{"formula": "CaV3O7 (Pnma, Z = 4, 162 K, diffraction)", "source": "experimental", "cell volume V": "571.3 Å³, or 12.98 Å³ per atom"}
{"formula": "C7H5N5 (P21/m, 34 atoms per cell, 296 K, diffraction)", "source": "experimental", "cell volume V": "370.5 Å³, or 10.90 Å³ per atom"}
{"formula": "Zn3Ni20B6 (Fm-3m, 116 atoms per cell, diffraction)", "source": "experimental", "cell volume V": "1176 Å³, or 10.14 Å³ per atom"}
{"formula": "EuGe3Pt (I4mm, Z = 2, 293 K, Guinier powder XRD)", "source": "experimental", "cell volume V": "200.5 Å³, or 20.05 Å³ per atom"}
{"formula": "Sc2W3O12 (Pbcn, 68 atoms per cell, 100 K, diffraction)", "source": "experimental", "cell volume V": "1237 Å³, or 18.19 Å³ per atom"}
{"formula": "CuCN2 (Cmcm, 16 atoms per cell, diffraction)", "source": "experimental", "cell volume V": "173.8 Å³, or 10.86 Å³ per atom"}
{"formula": "GaPt3 (P4/mbm, Z = 4, polycrystal)", "source": "experimental", "cell volume V": "236.1 Å³, or 14.75 Å³ per atom"}
{"formula": "C14H18Cl2N6O6Pd (P-1, Z = 1, 233 K, diffraction)", "source": "experimental", "cell volume V": "509.5 Å³, or 10.84 Å³ per atom"}
{"formula": "C6H13NO2 (P1, 44 atoms per cell, 150 K, diffraction)", "source": "experimental", "cell volume V": "355.2 Å³, or 8.07 Å³ per atom"}
{"formula": "Y2Mn2O7 (Fd-3m, Z = 8)", "source": "experimental", "cell volume V": "974 Å³, or 11.07 Å³ per atom"}
{"formula": "Ca3Al2Si3O12 (grossularite garnet, Ia-3d, 160 atoms per cell)", "source": "experimental", "cell volume V": "1651 Å³, or 10.32 Å³ per atom"}
{"formula": "CsCl (rocksalt, Fm-3m, Z = 4)", "source": "experimental", "cell volume V": "345.9 Å³, or 43.24 Å³ per atom"}
{"formula": "K2TcI6 (P21/c, 18 atoms per cell, diffraction)", "source": "experimental", "cell volume V": "694.7 Å³, or 38.60 Å³ per atom"}
{"formula": "PbFI (P4/nmm, Z = 2, single crystal, single-crystal diffraction)", "source": "experimental", "cell volume V": "158 Å³, or 26.33 Å³ per atom"}
{"formula": "CdIn2O4 (spinel, Fd-3m, Z = 8)", "source": "experimental", "cell volume V": "769.8 Å³, or 13.75 Å³ per atom"}
{"formula": "AgC2O4NH2ICl (Pca21, 48 atoms per cell, 295 K, diffraction)", "source": "experimental", "cell volume V": "755.2 Å³, or 15.73 Å³ per atom"}